crystal & space group & case & expt. & theory & remark & result \\
\hline
trigonal CaCd$_2$P$_2$ & P-3m1, #164 & conduction-band electrons & - & r²SCAN with spin–orbit coupling & - & highest power factor over relaxation time (with a coefficient of at least 100 microvolt per K, 300 K) 10 ×10¹⁰ W/(m K² s); highest power factor over relaxation time (with a coefficient of at least 100 microvolt per K, 600 K) 54 ×10¹⁰ W/(m K² s) \\
tetragonal TaRuRh$_2$ & P4/mmm, #123 & - & - & r2SCAN & - & states at the Fermi level per eV per atom of its element (Ta 5d) 0.32; states at the Fermi level per eV per atom of its element (Ru 4d) 1.24; states at the Fermi level per eV per atom of its element (Rh 4d) 0.53 \\
orthorhombic Co$_5$Ni$_2$In$_{11}$ & F222, #22 & - & - & r2SCAN & - & shear modulus 38 GPa; Young's modulus 101 GPa \\
triclinic ordered Ag$_2$Te$_{0.5}$Se$_{2.5}$ & P1, #1 & - & - & r2SCAN & - & formation energy 0.0 eV/atom \\
monoclinic Rb$_2$Te$_2$Se$_3$ & C2/m, #12 & - & - & r²SCAN+rVV10 & - & width of hyperbolic range 0.89 eV; mean interband ε2 from 800 to 2500 nm 11 \\
TmAgSe2 & P212121 & - & - & r2SCAN & - & bulk over shear modulus 2.37; longitudinal sound speed 3.55 km/s; transverse sound speed 1.84 km/s; mean sound speed 2.06 km/s; Debye temperature 213 K; minimum lattice thermal conductivity 0.48 W/(m K) \\
2D heterostructure WSe$_2$/WSi$_2$N$_4$ & - & - & - & HSE06 with r²SCAN's spin-orbit shift & - & calculated lower sheet's gap 2.73 eV; calculated upper sheet's gap 1.72 eV \\
B1 cerium monosulfide & - & - & volume 24.11 Å³/atom (diffraction) & optB88-vdW & - & volume 23 Å³/atom \\
monoclinic Sr$_2$LuNbO$_6$ & C2/m, #12 & - & - & PBEsol & - & bulk modulus 152 GPa \\
orthorhombic ZrCoGe & Pnma, #62 & - & - & r2SCAN & - & plasma frequency 2.32 eV; rms Fermi velocity 2.18 ×10⁵ m/s; resistivity times mean free path 21.7 ×10⁻¹⁶ Ω m²; lowest plasma frequency 2.06 eV; highest plasma frequency 2.54 eV; resistivity times mean free path along best axis 18.9 ×10⁻¹⁶ Ω m² \\
tetragonal BaInGeF & P4/nmm, #129 & - & - & HSE06 with spin–orbit coupling & - & undoped Seebeck coefficient (600 K) 5 μV/K; undoped Seebeck coefficient (900 K) 14 μV/K \\
Y4MnSe7 & Cm & - & - & r²SCAN+rVV10 & - & Curie Weiss temperature -25 K \\
trigonal Ti$_3$CrGa$_2$C$_2$ & P3m1, #156 & - & - & r2SCAN & - & net magnetic moment 0.0 μB/atom \\
Sr8Sb4OF2 & I4/mmm & (001) surface & - & r²SCAN+rVV10 & - & surface energy 0.5 J/m2 \\
DyMoO4Cl & C2/m & (110) surface, ending in Cl over O, from the bulk band edges & - & r2SCAN & 4f levels left out & surface electron affinity 5.7 eV \\
SrCeO3 & Pnma & - & - & r²SCAN shifted to the HSE06 gap & - & refractive index at 589 nm (along a) 2.09; refractive index at 589 nm (along b) 2.07; refractive index at 589 nm (along c) 2.09 \\
orthorhombic Zr$_2$NiP & Amm2, #38 & - & - & r2SCAN & - & permittivity at 633 nm (ε1) 6.3; permittivity at 633 nm (ε2) 21 \\
orthorhombic ScRhGa$_2$ & Cmcm, #63 & - & - & r2SCAN & - & states at the Fermi level 0.58 per eV per atom \\
2D heterostructure MgAl$_2$S$_4$/Sb$_2$Te$_3$ & - & - & - & r²SCAN+rVV10 & - & binding energy 12.80 meV/Å²; spacing 3.675 Å; interface dipole -0.083 eV \\
tetragonal Cl$_4$ReSTe & I$\bar{4}$ & - & - & HSE06 & - & calculated least direct gap 3.30 eV; calculated band gap with spin-orbit coupling 3.00 eV; calculated least direct gap with spin-orbit coupling 3.00 eV \\
orthorhombic Mn(HF$_2$)$_2$ & Fddd, #70 & - & - & r²SCAN+U shifted to the HSE06 gap & - & refractive index at long wavelengths 1.45; electronic permittivity 2.11; refractive index at 589 nm 1.46; birefringence at long wavelengths 0.061; birefringence at 589 nm 0.062; Abbe number 98 \\
UV2Al20 & Fd-3m & - & - & r2SCAN & - & net magnetic moment 0.0 μB/atom \\
orthorhombic tantalum(V) nitride & Cmcm, #63 & interstitial lithium & - & r²SCAN with HSE06 band edges & - & transition level above valence band (+1/0) 2.23 eV; transition level below conduction band (+1/0) 0.00 eV \\
tetragonal BeMg$_4$Se$_5$ & I-4, #82 & - & - & MACE-MPA-0 (machine-learned potential) & - & lowest optical phonon at the zone centre (negative if imaginary) 88.09 cm⁻¹ \\